wurtzite indium phosphide
functional: QSGW with the vertex
smallest direct gap in vertex-corrected quasiparticle self-consistent GW: 1.44 eV
bandgap Eg (QSGW + vertex): 1.44 eV
experiment: InP (P63mc): band gap = 1.42 eV (nanostructure, 300 K, photoluminescence)